When trigonal Sr6PdZn in P-31c, #163 is calculated with r²SCAN, the average volume per atom is 45.6 Å³/atom. When triclinic Pd2Au6Ga in P-1, #2 is calculated with r²SCAN, the average volume per atom is 16.8 Å³/atom. We ran r2SCAN+D3(BJ) on Sc2S2Se in R-3m and found that its average volume per atom is 22.2 Å³/atom. We ran r²SCAN on Ba2SrB2O6 in C2/m and found that its average volume per atom is 14.7 Å³/atom. We ran r²SCAN on SnGe3S8 in P1 and found that its average volume per atom is 25.1 Å³/atom. We ran PET-OMAD-S (machine-learned potential) on monoclinic Ge2SnS4 in C2/m, #12 and found that its average volume per atom is 21.5 Å³/atom. When tetragonal IrAl8 in I4/mmm, #139 is calculated with GAM, the average volume per atom is 14.9 Å³/atom. We ran r²SCAN on monoclinic LiGdCu8Mg2Si4Te4Se12 in Pm, #6 and found that its average volume per atom is 23.2 Å³/atom. When monoclinic PbSi6CGe6 in Cm, #8 (+1% (001) biaxial strain) is calculated with BEEF-vdW, the average volume per atom is 21.5 Å³/atom. When cubic YSc3S4 in Pm-3m, #221 is calculated with PET-OMAD-S (machine-learned potential), the average volume per atom is 18.0 Å³/atom. When tetragonal spinel manganese(II,III) oxide is calculated with optB86b-vdW, the average volume per atom is 11.0 Å³/atom. In experiments on Mn3O4 (I41/amd), the volume is 11.25 Å³/atom (295 K, diffraction). We ran r²SCAN on In2AlGaS4 in I-42m and found that its average volume per atom is 22.9 Å³/atom. We ran PET-OMAD-S (machine-learned potential) on triclinic ordered KAl0.5Ga0.5Se2 in P1, #1 and found that its average volume per atom is 29.1 Å³/atom. When tetragonal Ti2WPt in P4/mmm, #123 is calculated with r²SCAN, the average volume per atom is 15.7 Å³/atom. When triclinic Cu4WSe5 in P-1, #2 is calculated with r2SCAN+rVV10, the average volume per atom is 18.9 Å³/atom. When NaZn2GaSe4 in I-42m is calculated with r²SCAN, the average volume per atom is 24.6 Å³/atom.